Computed values

Compound & Space group & Theory & Bulk modulus [GPa] & observed \\
\hline
La$_7$Ir$_3$ & P6$_3$mc & DFT (r2SCAN) & 51 & - \\
VNbO4 & P-421m & PET-OMat-S (machine-learned potential) & 194 & - \\
Mg4AuCu & I422 & DFT (PBEsol) & 65 & - \\
Zr2BeSiTe & P-6m2 & DFT (r2SCAN) & 119 & - \\
Ti$_3$Cu$_3$O & Fd-3m & DFT (r2SCAN) & 167 & - \\
BaAlON & Cmce & r2SCAN+rVV10 & 91 & - \\
EuB2S4 & P21/c & DFT (r2SCAN) & 52 & - \\
Chevrel phase LiMo6Se8 & R-3 & DFT (r2SCAN) & 45 & - \\
Na$_2$InTi(PO$_4$)$_3$ & Cc & DFT (r2SCAN) & 101 & - \\
C$_{20}$H$_{14}$F$_4$I$_2$N$_2$O$_4$ & P-1 & r2SCAN+rVV10 & 12 & - \\
Ti$_2$IrPd & P4/mmm & DFT (r2SCAN) & 197 & - \\
ScIn$_3$S$_6$ & P2$_1$/m & DFT (r2SCAN) & 70 & - \\
Sn$_4$OS$_3$ & Pmn2$_1$ & r2SCAN+rVV10 & 25 & - \\
CaGaB$_3$O$_7$ & Cmme & DFT (r2SCAN) & 193 & - \\
B2 TiRu & - & DFT (PBEsol) & 235 & - \\
BaCu$_2$Se$_2$ & Fddd & DFT (r2SCAN) & 61 & - \\
Ba$_7$SiO$_4$(BO$_3$)$_3$Br & P6$_3$mc & DFT (r2SCAN) & 71 & - \\
Cd$_3$AsCl$_3$ & Pm & PET-OMat-S (machine-learned potential) & 14 & - \\
Hf5NbSi4 & P4/m & DFT (r2SCAN) & 159 & - \\
Cu$_2$CrTe$_4$ & I-42m & r2SCAN+rVV10 & 26 & - \\
La$_3$BiTe$_3$ & R-3 & r2SCAN+rVV10 & 44 & - \\
LaGa$_2$H$_2$ & P-3m1 & DFT (r2SCAN) & 76 & - \\
Cu$_2$Au$_5$Al & Pbam & DFT (r2SCAN) & 152 & - \\
CrSe3 & P21/m & r2SCAN+rVV10 & 26 & - \\
Nb6RuAu & Pm-3 & DFT (r2SCAN) & 208 & - \\
Al$_3$Ga & Pm-3m & MACE-MPA-0 (machine-learned potential) & 77 & - \\
La$_2$PtZn & P2$_1$/m & DFT (r2SCAN) & 60 & - \\
3R-CuCrO$_2$ & - & HSEsol & 185 & bulk modulus = 156.7 GPa (powder, high-pressure X-ray diffraction) \\
NbCuAl2 & P4/mmm & DFT (r2SCAN) & 148 & - \\
V4FeRu3 & Pmmm & DFT (r2SCAN) & 226 & - \\
MgCO$_3$ & Pnma & DFT (r2SCAN) & 112 & MgCO3 (calcite structure, R-3c): bulk modulus = 107 GPa (powder, 300 K, high-pressure energy-dispersive XRD) \\
Sm$_2$O$_3$ & C2/m & DFT (r2SCAN) & 143 & bulk modulus = 153 GPa (powder, pressure-volume equation of state) \\